Simulation summary

r²SCAN gives Mn2Cu3Sb4 (P63/mmc) an energy above the ground-state hull of 90 meV atom⁻¹, a cohesive energy of 3.16 eV per atom, a DOS(EF) of 0.27 per eV per atom, a Sommerfeld parameter γ from the bare DOS at EF of 5.76 mJ/(mol K²), a D_calc of 7.78 g/cm^3 and a formation energy with SOC of -0.011 eV per atom.

r²SCAN gives WPt2 (Immm) an energy above the ground-state hull of 0.0 meV atom⁻¹, a cohesive energy of 6.79 eV per atom, a DOS(EF) of 0.55 per eV per atom, a Sommerfeld parameter γ from the bare DOS at EF of 3.90 mJ/(mol K²), a D_calc of 20.95 g/cm^3 and a formation energy with SOC of -0.321 eV per atom.

r²SCAN predicts that RhNiMg2Sb2 (Ibam) has an energy above the ground-state hull of 56 meV atom⁻¹, a cohesive energy of 3.57 eV per atom, a DOS(EF) of 0.55 per eV per atom, a Sommerfeld parameter γ from the bare DOS at EF of 7.80 mJ/(mol K²), a D_calc of 6.65 g/cm^3 and a formation energy with SOC of -0.463 eV per atom.

r²SCAN gives SnPd3Mg (C2/c) an energy above the ground-state hull of 33 meV atom⁻¹, a cohesive energy of 4.06 eV per atom, a DOS(EF) of 0.31 per eV per atom, a Sommerfeld parameter γ from the bare DOS at EF of 3.70 mJ/(mol K²), a D_calc of 9.43 g/cm^3 and a formation energy with SOC of -0.603 eV per atom.

r²SCAN predicts that MnCu2SiS4 (I-42m) has an isochoric heat capacity CV at T = 50 K of 47.2 J/(mol K), an isochoric heat capacity CV at T = 100 K of 97.6 J/(mol K), an isochoric heat capacity CV at T = 200 K of 153.6 J/(mol K), an isochoric heat capacity CV at T = 298 K of 175.2 J/(mol K), an isochoric heat capacity CV at T = 600 K of 192.8 J/(mol K) and an isochoric heat capacity CV at T = 1000 K of 196.8 J/(mol K).

r²SCAN predicts that Ca4SiAs (P4/mmm) has an energy above the ground-state hull of 15 meV atom⁻¹, a cohesive energy of 3.49 eV per atom, a DOS(EF) of 0.42 per eV per atom, a Sommerfeld parameter γ from the bare DOS at EF of 6.00 mJ/(mol K²) and a D_calc of 2.49 g/cm^3.

PBEsol+DMFT gives BiRuSb (P2_1/c) an electronic specific-heat coefficient γ of 0.726 mJ/(mol K²).

r²SCAN gives SnNi3 (Pmmn) an energy above the ground-state hull of 14 meV atom⁻¹, a cohesive energy of 4.43 eV per atom, a DOS(EF) of 0.57 per eV per atom, a Sommerfeld parameter γ from the bare DOS at EF of 5.36 mJ/(mol K²), a D_calc of 9.76 g/cm^3 and a formation energy with SOC of -0.119 eV per atom. As measured, SnNi3 (LT, P63/mmc) has a formation enthalpy of -93.8 kJ/mol (298 K). As measured, SnNi3 (P63/mmc) has a Sommerfeld coefficient of 9 mJ/(mol K²) (from the heat capacity, on a polycrystal).

r²SCAN gives ZrScY2 (Amm2) an energy above the ground-state hull of 89 meV atom⁻¹, a cohesive energy of 4.41 eV per atom, a DOS(EF) of 1.07 per eV per atom, a Sommerfeld parameter γ from the bare DOS at EF of 10.04 mJ/(mol K²) and a D_calc of 4.58 g/cm^3.

r²SCAN+rVV10 gives BaSrAuBi (F-43m) an isochoric heat capacity CV at T = 50 K of 72.0 J/(mol K), an isochoric heat capacity CV at T = 100 K of 91.2 J/(mol K), an isochoric heat capacity CV at T = 200 K of 97.6 J/(mol K), an isochoric heat capacity CV at T = 298 K of 98.8 J/(mol K), an isochoric heat capacity CV at T = 600 K of 99.6 J/(mol K) and an isochoric heat capacity CV at T = 1000 K of 99.6 J/(mol K).

PBEsol+DMFT predicts that RuIrNi4Al2C (P4/mmm) (+3.6% uniaxial strain along [110], other dimensions held) has an electronic specific-heat coefficient γ of 16.803 mJ/(mol K²).

r²SCAN predicts that CaCrTeO6 (P-31c) has a phonon contribution to the entropy (T = 50 K) of 8.1 J/(mol K), a phonon contribution to the entropy (T = 100 K) of 34.2 J/(mol K), a phonon contribution to the entropy (T = 200 K) of 96.3 J/(mol K), a phonon contribution to the entropy (T = 298 K) of 153.9 J/(mol K), a phonon contribution to the entropy (T = 600 K) of 284.4 J/(mol K) and a phonon contribution to the entropy (T = 1000 K) of 392.4 J/(mol K).

r²SCAN predicts that Fe17Tb2N3 (R-3m) has an energy above the ground-state hull of 111 meV atom⁻¹, a DOS(EF) of 0.41 per eV per atom, a Sommerfeld parameter γ from the bare DOS at EF of 21.3 mJ/(mol K²), a D_calc of 7.92 g/cm^3 and a total magnetization excluding 4f moments of 44.35 μB per formula unit.

r²SCAN, harmonic predicts that PdIn2 (Fm-3m) has an ω_upper/ω_lower of the lowest phonon gap (r2SCAN, 1 if none) of 1, a r2SCAN-calculated energy of zero-point motion of 20.8 meV atom⁻¹ and a vibrational contribution to the entropy at 298 K using the r²SCAN functional of 127.8 J/(mol K).

r²SCAN predicts that Cu2Mg(PO4)2 (P1) has a phonon contribution to the entropy (T = 50 K) of 12 J/(mol K), a phonon contribution to the entropy (T = 100 K) of 48 J/(mol K), a phonon contribution to the entropy (T = 200 K) of 133 J/(mol K), a phonon contribution to the entropy (T = 298 K) of 209 J/(mol K), a phonon contribution to the entropy (T = 600 K) of 385 J/(mol K) and a phonon contribution to the entropy (T = 1000 K) of 537 J/(mol K).

r²SCAN predicts that ordered Na1.5Li0.5PbO3 (C2/m) has a phonon contribution to the entropy (T = 50 K) of 9.0 J/(mol K), a phonon contribution to the entropy (T = 100 K) of 35.4 J/(mol K), a phonon contribution to the entropy (T = 200 K) of 93.0 J/(mol K), a phonon contribution to the entropy (T = 298 K) of 139.8 J/(mol K), a phonon contribution to the entropy (T = 600 K) of 235.2 J/(mol K) and a phonon contribution to the entropy (T = 1000 K) of 309.6 J/(mol K).